First-principles data

Ca3ScZr2As6 in C2/m
functional: r2SCAN
interband ε_2 at 3 eV: 5.8
interband ε_2 at 5 eV: 10

Ta5Nb3C4 in Cm, neutral vacancy on the Ta sublattice (V_Ta) (site 2 of 5), 36-atom cell, chemical potentials of the pure elements
functional: MS-PBEl
remark: doubtful: it includes the strain energy of another functional's geometry
defect formation energy: 5.23 eV

AgCuCl4 in C2/c
functional: r²SCAN+rVV10
energy separation to the next valence band of the same spin: 0.00 eV

RbHg3F7 in C2/m
functional: r2SCAN
shortest Hg–F bond length: 2.23 angstrom
shortest Rb–F bond length: 2.68 angstrom

Fr2TeS2 in Cmc21, (110) surface, 19.2 Å film
functional: HSE06
surface electron affinity χ: 1.68 eV

MoRu in Pmmn
functional: BLYP
remark: doubtful: it includes the strain energy of another functional's geometry
ΔE_f: 0.15 eV atom⁻¹

CuTeSCl in P2_1/c
functional: r²SCAN+rVV10
ΔE_f: -0.40 eV atom⁻¹

α-molybdenum(VI) oxide in Pnma, Mo-site Fe (Fe_Mo), x_Fe = 25%
functional: r²SCAN+rVV10
lattice parameter a: 13.31 angstrom
lattice parameter b: 3.644 angstrom
unit cell dimension c: 3.962 angstrom
average of the 4 shortest interatomic distances from the doping site: 1.738 angstrom
atomic volume change ΔΩ/Ω_0: -2.861 %

Sr3Ni2In3 in Cmcm
functional: r2SCAN
plasma energy: 2.94 eV
root-mean-square Fermi velocity: 4.16 ×10⁵ m/s
bulk resistivity × electron mean free path: 25.3 ×10⁻¹⁶ Ω m²
lowest plasma frequency ω_p: 1.40 eV
plasma frequency along the direction where it is highest: 4.34 eV
product of resistivity and electron mean free path along the most favourable axis: 11.7 ×10⁻¹⁶ Ω m²

cubic germanium monosulfide in Fm-3m
functional: PET-MAD-S 1.6 (machine-learned potential)
volume per atom: 19.9 Å^3/atom
experimental value: GeS (Pnma): volume 20.48 Å³/atom (diffraction)

monoclinic ZrO2 in P21/c, Ca on Zr's site next to Ge on Zr's site
functional: HSE06
remark: the host may rearrange around Ca_Zr–Ge_Zr(0); the host may rearrange around Ca_Zr(0)
E_b for Ca_Zr[0] + Ge_Zr[0] → (Ca_Zr-Ge_Zr)[0] (energy released on pairing): 0.93 eV

Y2ScAl in P4/mmm
functional: r2SCAN
ΔE_f: -0.20 eV atom⁻¹

Sc2NiIr in P4/mmm
functional: r2SCAN
L* value: 69
CIELAB red-green coordinate a*: 7
CIE b*: 9
CIELAB chroma: 12

Ti3Sb in Pmmn
functional: r2SCAN
number of electrons in occupied 3d states per Ti atom: 3.0
normalized first moment of the occupied Ti 3d projected density of states about E_F: -1.49 eV
number of electrons in occupied 5s states per Sb atom: 1.5
normalized first moment of the occupied Sb 5s projected density of states about E_F: -10.80 eV
number of electrons in occupied 5p states per Sb atom: 3.8
normalized first moment of the occupied Sb 5p projected density of states about E_F: -4.30 eV

WMo2Cr3 in Cmmm
functional: r2SCAN
volume-normalised absorption cross-section of a small spherical particle in water over 400–700 nm: 8.0 μm²/μm³
volume-normalised absorption cross-section of a small spherical particle in water over 700–1350 nm: 3.3 μm²/μm³

MgCoSiO4 olivine
functional: r²SCAN+U shifted to the HSE06 gap
refractive index at 589 nm for light polarized along a: 1.72
real part of the refractive index for E ∥ b at 589 nm: 1.74
RI at 589 nm (along c): 1.77

C8H19N3O2SSn2 in P-1
functional: r²SCAN+rVV10
shortest H–C bond length: 1.08 angstrom
shortest N–C bond length: 1.31 angstrom
shortest C–O bond length: 1.41 angstrom
shortest C–S bond length: 1.69 angstrom
shortest Sn–O bond length: 2.03 angstrom

Na3Sc2TcO6 in C2/m
functional: HSE06
calculated direct band gap: 2.19 eV

CsRbGd2Te4 in P-6m2
functional: r²SCAN+rVV10
number of electrons in occupied 5p states per Cs atom: 6.0
centre of gravity of the occupied Cs 5p states with respect to the top of the valence band: -8.60 eV
number of electrons in occupied 4p states per Rb atom: 6.0
centre of gravity of the occupied Rb 4p states with respect to the top of the valence band: -11.08 eV
number of electrons in occupied 5d states per Gd atom: 1.8
number of electrons in occupied 4f states per Gd atom: 7.1

TiTa2Ru3 in P4/mmm
functional: r2SCAN
real part of the dielectric function at 633 nm: 14
ε_2 at 633 nm: 21

ScHf5Rh6 in Cmmm
functional: r2SCAN
volume per atom: 17.1 Å^3/atom

monolayer ZrSe3 on TiN(100)
functional: r²SCAN+rVV10
remark: the sheet didn't stay whole
unrelaxed W_sep: 1.42 J/m^2
out-of-plane spacing between the 2D layer and the electrode: 2.83 angstrom
contact work function: 2.87 eV
E_vac(with sheet) − E_vac(without sheet): 2.09 eV

Ca2IrNi4Sb3 in C222, Sb-site As (As_Sb) (4-fold site), site fraction 1/9
functional: r²SCAN+SOC
density of states N(E) averaged over approximately E_F ± 0.4 eV: 0.781 states/eV per atom

Sr7Re4O19 in C2/m
functional: r2SCAN
shear modulus: 60.1 GPa
Young modulus: 154 GPa
lateral contraction ratio ν: 0.28
theoretical density: 7.05 g/cm3
bulk modulus B: 116 GPa
universal anisotropy index A^U: 0.23